Computed values

compound, space group, case, theory, remark, result, measured
zircon (ZrSiO4), -, N–N defect pair (N_O–N_O), HSE06, -, metastable transition level above valence band (+2/+1) 1.72 eV; metastable transition level below conduction band (+2/+1) 4.73 eV; metastable transition level above valence band (0/-1) 3.78 eV; metastable transition level below conduction band (0/-1) 2.67 eV; metastable transition level above valence band (-1/-2) 2.93 eV; metastable transition level below conduction band (-1/-2) 3.52 eV, -
BiNbO4, P-1, holes, r2SCAN+SOC, -, highest power factor over relaxation time (300 K) 7.4 ×10¹⁰ W/(m K² s); highest power factor over relaxation time (600 K) 12 ×10¹⁰ W/(m K² s); highest power factor over relaxation time (900 K) 13 ×10¹⁰ W/(m K² s), -
La6CuAuGa4, "I4/mmm, no. 139", -, PET-OMat-S (machine-learned potential), -, bulk modulus 53 GPa, -
Zr6IrSb2, "P-62m, no. 189", under biaxial strain of -1.2% in the (0001) plane, r2SCAN, -, lattice constant a 7.781 Å; lattice constant c 3.708 Å; density 8.398 g/cm³; mean distance to the nearest neighbour 2.854 Å; shortest distance from Ir to its first shell of neighbours 2.680 Å; longest distance from Ir to its first shell of neighbours 2.680 Å, -
MnCo2B4, Immm, spins 90° spiral, r2SCAN, doubtful, volume 7.6 Å³ per atom, -
C13H9ClFNO, Cc, -, r2SCAN, -, r2SCAN gap without the coupling 3.85 eV, -
vanadium(V) oxide (V2O5), "P21/c, no. 14", -, HSE06, -, calculated band gap 3.59 eV, "V2O5 (Pmmn): band gap 2.17 eV (n-type, bulk oxide)"
antiperovskite Ba3SnO, Pm-3m, +1.5% biaxial strain in the (001) plane, PET-MAD-S 1.6 (machine-learned potential), -, volume 33.1 Å³ per atom, unstrained Ba3SnO (Pm-3m): volume 32.34 Å³/atom (diffraction)
ScHfMn4, "F-43m, no. 216", -, r2SCAN, -, plasma frequency 2.99 eV; rms Fermi velocity 2.95 ×10⁵ m/s; resistivity times mean free path 17.0 ×10⁻¹⁶ Ω m², -
Fm-3m Al(110) on R3m BaTiO3(11-20), -, -, r2SCAN+rVV10, this method failed a lab check: work of separation, work of separation 1.64 J/m², -
Zr3NbSi4C8, "Pm, no. 6", -, PBEsol, -, density of states within about 0.4 eV of the Fermi level 0.221 states/eV per atom, -
YTiRuSi2, "I-4m2, no. 119", -, r2SCAN, -, bulk modulus 145 GPa, -
iron(II) selenide (FeSe), "P2/c, no. 13", -, HSE06, -, calculated band gap 1.01 eV, -
YHS, "P-6m2, no. 187", -, r2SCAN, -, calculated band gap 2.18 eV, -
LiTl2AlF6, "Fm-3m, no. 225", -, PBEsol, -, formation energy -2.73 eV per atom, -
WGe, "P213, no. 198", -3% [111] uniaxial strain, SevenNet-l3i5 (machine-learned potential), -, volume 15.4 Å³ per atom, -
kotulskite (PdTe), P63/mmc, -, r2SCAN, -, volume 21.8 Å³ per atom, volume 21.17 Å³/atom (diffraction)
AgPdTe2, "Pmma, no. 51", -, r2SCAN, -, shear modulus 17.0 GPa; Young's modulus 47.7 GPa; Poisson ratio 0.40; density 8.30 g/cm³; hydrostatic bulk modulus 79.0 GPa; universal anisotropy index 0.59, -
Ta6W5Ge, "Immm, no. 71", -, r2SCAN, -, mean Bader basin volume (Ta) 14.8 Å³; mean Bader basin volume (W) 19.0 Å³; mean Bader basin volume (Ge) 17.8 Å³, -
Tl2UOs3O12, R-3m, -, r2SCAN, -, calculated band gap with spin-orbit coupling 0.00 eV, -
SrMnGe, P4/nmm, at 300 K, r2SCAN+rVV10, -, frequency below which heat is carried (50%) 73 cm-1; frequency below which heat is carried (90%) 134 cm-1, -
(100)-oriented PbSn4S5 surface, "I4, no. 79", film thickness 13.7 Å, HISS, -, surface electron affinity 3.33 eV, -
ZrTa2AlC2, "P63/mmc, no. 194", "Hf on the Zr site (Hf_Zr), 1 in every 8 substituted", PBEsol, -, density of states within about 0.4 eV of the Fermi level 0.283 states/eV per atom, -
Li2BaTiO4, "I-42m, no. 121", -, BEEF-vdW, -, formation energy -2.76 eV per atom, -